Compound; Symmetry; System; Functional; Result; experiment
Zr2TiPd; P4/mmm; -; r2SCAN; "C11 149 GPa; C12 89.6 GPa; C13 105 GPa; C33 156 GPa; C44 46.1 GPa; C66 51.9 GPa"; -
Hf4N3; C2/m; -; HSE06; E_form -1.55 eV/atom; -
GaSb3O6; Cmc21; -; r2SCANh; theoretical Eg 4.09 eV; -
Cr2UO6; P42/mnm; -; r2SCAN+U; E_form -2.82 eV/atom; -
cubic GaAs; -; -; r2SCAN; LTC in the direction of easiest heat flow at 300 K from the phonon Boltzmann equation at the r2SCAN level 44.28 W/(m K); -
Ga2GeS; I-42d; calculated at 300 K; r2SCAN; "κph 9.3 W/(m K); lattice thermal conductivity κ_pure of isotopically pure material 9.5 W/(m K); κph with boundary scattering for 100 nm grains 4.6 W/(m K); thermal diffusivity α (lattice only) 5.4 mm²/s; isochoric volumetric heat capacity 1.73 MJ/(m³ K); anharmonic phonon linewidth as a percentage of phonon frequency (weighted by heat capacity) 1.6"; -
Ta4MoSe10; R3m; -; rev-vdW-DF2; mean density of states in a window of roughly ±0.4 eV centred on EF 0.537 states/eV per atom; -
Fm-3m Pt(100) on Pa-3 CoS2(100); -; -; r2SCAN+rVV10; "work of separation W_sep 2.39 J/m²; minimum interfacial distance 2.21 Å; contact potential 1.05 eV"; -
ordered Hf0.5Zr0.5O2; I41md; -; r2SCAN; "per-atom electron population of the occupied Hf(5d) states 1.6; band center ε_5d − E_VBM of occupied Hf states -3.17 eV; per-atom electron population of the occupied Zr(4d) states 1.7; band center ε_4d − E_VBM of occupied Zr states -3.13 eV; per-atom electron population of the occupied O(2p) states 4.9; band center ε_2p − E_VBM of occupied O states -2.15 eV"; -
LiRuAlSi; P4mm; -; r2SCAN; "modulus of rigidity 97.8 GPa; elastic modulus (E) 234 GPa"; -
Y4Mg; I4/mmm; -; r2SCAN; V/N 31.2 Å^3/atom; -
Y2Mg3Rh2; C2/m; -; r2SCAN; V/N 21.4 Å^3/atom; -
Pb4Zr3TiO12; Pm; mobile holes (h⁺); r2SCAN + spin-orbit coupling; "peak thermoelectric power factor per relaxation time at 300 K 8.9 ×10¹⁰ W/(m K² s); peak thermoelectric power factor per relaxation time at 600 K 26 ×10¹⁰ W/(m K² s); peak thermoelectric power factor per relaxation time at 900 K 41 ×10¹⁰ W/(m K² s)"; -
CrN; I4/mmm; -; PBEsol; bulk modulus B0 272 GPa; CrN (Pnma): bulk modulus 262 GPa (powder, 295 K, synchrotron XRD in a diamond-anvil cell)
MgNb2O6; C2/m; -; r2SCAN; "B/G ratio 2.30; longitudinal sound velocity 6.33 km/s; transverse sound velocity 3.32 km/s; Debye velocity 3.72 km/s; TD 478 K; theoretical minimum κL 1.3 W/(m K)"; -
Cs2GaNpBr6; C2/m; -; r2SCAN+U; "per-atom electron population of the occupied Cs(5p) states 6.0; band center ε_5p − E_VBM of occupied Cs states -8.28 eV; per-atom electron population of the occupied Ga(4s) states 1.9; band center ε_4s − E_VBM of occupied Ga states -3.50 eV; per-atom electron population of the occupied Ga(4p) states 0.9; per-atom electron population of the occupied Np(6d) states 1.8"; -